With rVV10, we obtain for α-NbO2 (space group I41/a) an atomic volume of 12.1 Å^3/atom. When it is measured, the volume is 11.71 Å³/atom (diffraction).

Calculations on SrAl8 (space group I4/mmm) with r2SCAN meta-GGA yield a Sr 4d PDOS at EF (states/eV/Sr atom) of 0.34 and an Al 3p PDOS at EF (states/eV/Al atom) of 0.24.

Calculations on Re4CrSi3 (space group I4/mcm) with GGA-PBEsol yield a DOS within ~0.4 eV of EF of 0.785 states/eV per atom.

Calculations on Y2PtSe (space group Cmcm) with r2SCAN meta-GGA yield a G-modulus of 35 GPa and an elastic modulus (E) of 93 GPa.

Calculations on Au-197 Moessbauer spectrometry of Zr3AuN (space group Pm-3m) with r2SCAN meta-GGA yield a quadrupole splitting ΔEQ of Au of 0.00 mm/s.

Calculations on interstitial phosphorus in BaSi7P10 (space group P1) with r2SCAN with HSE06 band edges (remark: further charges may be stable) yield an emission bandwidth at room temperature for electron capture by a center of charge +3 of 0.28 eV.

Calculations on SrSnTe3 (space group Pnma) with r2SCAN+rVV10 yield a Drude plasma frequency of 2.06 eV, a r.m.s. Fermi speed of 4.28 ×10⁵ m/s, an interconnect figure of merit ρλ of 52.7 ×10⁻¹⁶ Ω m², a minimum plasma frequency of 1.20 eV, a largest principal value of ωp of 2.97 eV and a resistivity–mean free path product along the best axis of 26.4 ×10⁻¹⁶ Ω m².

With r2SCAN+rVV10 shifted to the HSE06 gap, we obtain for CsMgBr3 (space group P6_3/mmc) a refractive index n (λ → ∞) of 1.78, an optical permittivity ε_opt of 3.16, an index of refraction at 589 nm of 1.81, a zero-frequency electronic birefringence Δn(0) of 0.003, a birefringence at a wavelength of 589 nm of 0.002 and an Abbe number of 38.

With r2SCAN meta-GGA, we obtain for KThP3O10 (space group P2_12_12_1) an energy above hull (E_hull) of 0.0 meV atom⁻¹, a cohesive energy per atom of 5.85 eV per atom, a ρ_calc of 4.11 g/cm^3 and a formation energy E_f calculated with spin–orbit coupling (SOC) of -2.829 eV per atom.

Calculations on Sr2GaGeN (space group P21/m) with r2SCAN + SOC (remark: The undoped crystal's own electrons and holes change the coefficient by 10 μV/K or more up to 10¹⁸ per cm³ at 300 K, up to 10¹⁹ at 600 K and up to 10²⁰ at 900 K, and the second set's often at heavier doping and lower temperature too. Those values hang on the gap, and on giving electrons and holes the same relaxation time. r2SCAN usually makes a gap too narrow. HSE06 gives these bands a gap of 0.50 eV) yield an undoped Seebeck coefficient along the third-best conducting direction at 600 K of -112 μV/K and an undoped Seebeck coefficient along the third-best conducting direction at 900 K of -145 μV/K.

Calculations on an antimony atom occupying a tellurium lattice site (site 8 of 8) in W2TiMoTe8 (space group P3m1) (on 1 of 24 sublattice sites) with HSE06 hybrid DFT yield a DOS within ~0.4 eV of EF of 0.208 states/eV per atom.

With r2SCAN with HSE06 band edges, we obtain for a boron monovacancy in rhombohedral B4C (Wyckoff site 18h, x = 0.17, y = 0.83, z = 0.14) a N_unpaired (q = +1) of 0.00, a N_unpaired (q = 0) of 1 and a N_unpaired (q = -1) of 0.00.

Calculations on Rb6HCl5 (space group C2/m) with r2SCAN+rVV10 yield an atomic volume of 33.9 Å^3/atom.

Calculations on Bi2Cu(SeO3)4 (space group P2_1/c) with r2SCAN and HSE06 yield a low-frequency dielectric constant of 15.1.

Calculations on LaCuAgZn3 (space group P-6m2) with r2SCAN meta-GGA yield a 5d-projected electron count per La site in the occupied bands of 2.9, a barycentre of the filled part of the La 5d band referenced to the Fermi energy of -2.00 eV, a 4f-projected electron count per La site in the occupied bands of 0.2, a barycentre of the filled part of the La 4f band referenced to the Fermi energy of -1.99 eV, a 3d-projected electron count per Cu site in the occupied bands of 9.8 and a barycentre of the filled part of the Cu 3d band referenced to the Fermi energy of -3.09 eV.

Calculations on K2Na2P4O12·2H2O (space group P-1) with r2SCAN meta-GGA yield a C45 of 0.5 GPa, a C46 of 1.5 GPa and a C56 of 0.1 GPa.

Calculations on Ir2Zn5 (space group C2/c) with r2SCAN meta-GGA yield an Ir 5d PDOS at EF (states/eV/Ir atom) of 0.25 and a Zn 3d PDOS at EF (states/eV/Zn atom) of 0.007.

Calculations on holes in ZrSe3 (space group P21/m) with HSE06 + SOC yield a thermoelectric power (TEP) at 900 K with doping of 1e+18 per cubic centimetre of 279 μV/K, a thermoelectric power (TEP) at 900 K with doping of 1e+19 per cubic centimetre of 444 μV/K, a thermoelectric power (TEP) at 900 K with doping of 1e+20 per cubic centimetre of 257 μV/K and a thermoelectric power (TEP) at 900 K with doping of 1e+21 per cubic centimetre of 100 μV/K.

Calculations on WMn2Ni9 (space group P4/mmm) with r2SCAN meta-GGA yield a W 5d PDOS at EF (states/eV/W atom) of 0.68, a Mn 3d PDOS at EF (states/eV/Mn atom) of 0.11 and a Ni 3d PDOS at EF (states/eV/Ni atom) of 0.55.

With r2SCAN meta-GGA, we obtain for stannite-type CuZn2InS4 a phonon cut-off frequency ν_max of 352 cm⁻¹, an ωLO,max at Γ of 352 cm⁻¹, an average phonon wavenumber of 202 cm⁻¹, a Debye temperature ΘD based on the mean phonon frequency ⟨ω⟩ of 388 K, a largest frequency gap in the phonon band structure of 79 cm⁻¹ and a ZPVE of 37.6 meV atom⁻¹. Experiment gives CuZn2InS4 (sphalerite, cation-disordered, F-43m) a Debye temperature of 296 K (ceramic, calorimetric, heat capacity).

With r2SCAN + SOC, we obtain for Ag2SnGeS4 (space group Pmn2_1) a spin-orbit-induced spin splitting in the valence band of 0.00 meV and a spin splitting of the conduction band of 5 meV.

With r2SCAN meta-GGA, we obtain for K2Dy4Cu4S9 (space group C2/m) (remark: 4f levels left out) an energy above hull (E_hull) of 2 meV atom⁻¹ and a ρ_calc of 5.26 g/cm^3.

Calculations on RbTlBeBr4 (space group P21/m) with r2SCAN+rVV10 yield a mean Rb Bader volume of 26.9 Å³, a mean Tl Bader volume of 33.5 Å³, a mean Be Bader volume of 2.1 Å³ and a mean Br Bader volume of 38.4 Å³.

Calculations on the cubic Laves phase YPt2(100)/cubic BeS(100) interface with r2SCAN+rVV10 yield a minimum atom–atom distance between film and substrate of 2.14 angstrom and an interface dipole potential of -0.745 eV.